DFT results

LiCoO2 (Fd-3m) | r2SCAN+U | shear modulus 114 GPa | Young's modulus 281 GPa [measured: LiCoO2 (R-3m): shear modulus 80 GPa (pulse-echo ultrasound), Young's modulus 198 GPa (pulse-echo ultrasound)]
AsGaInP (Pmm2) | GFN1-xTB (tight binding) | lowest optical phonon at the zone centre (negative if imaginary) 23.27 cm⁻¹
wurtzite BeO (P63mc), F on O's site next to interstitial H | HSE06 | binding energy (positive if they attract) (F_O(+1) + H_i(+1) → F_O–H_i(+2)) -0.71 eV | binding energy (positive if they attract) (F_O(+1) + H_i(-1) → F_O–H_i(0)) 1.60 eV | binding energy (positive if they attract) (F_O(-1) + H_i(-1) → F_O–H_i(-2)) 0.15 eV
NiAuBi2 (P-3m1), on the lattice of NiAuSn2 | HSE06 | density of states within about 0.2 eV of the Fermi level 0.310 states/eV per atom
CaB2O4 (P63) | r2SCAN | energy above hull 29 meV/atom | cohesive energy 6.60 eV/atom | density 3.34 g/cm³ [measured: CaB2O4 (calciborite, Pccn): density 2.885 g/cm³ (X-ray density)]
Ba2Bi4CaIn2 (C2/m) | r2SCAN+rVV10 | colour CIELAB (L*) 72 | colour CIELAB (a*) 1 | colour CIELAB (b*) -5 | colour CIELAB (C*) 5
FeMn4Pd3 (P4/mmm) | PET-OMat-S (machine-learned potential) | bulk modulus 113 GPa
Ni2Rb2Se4U (P-1) | r2SCAN+rVV10 | spin polarisation at Fermi level -100 %
As4IrNiRu2Sr2 (C222), (010) plane strained biaxially by -3.6% | PBEsol (remark: without LO-TO splitting) | top optical phonon 303 cm⁻¹
(101) AgBiLa2S5 surface (Pnma), terminated by 2 S, with S beneath, from the bulk band edges | r2SCAN | surface ionization energy 5.97 eV
A15 Mo3Si (Pm-3n), Sn substituting for Si, 1 in 8 | HSE06 | density of states within about 0.4 eV of the Fermi level 0.396 states/eV per atom
CuRbSe3U (Cmcm) | r2SCAN+rVV10 | energy of formation -1.32 eV per atom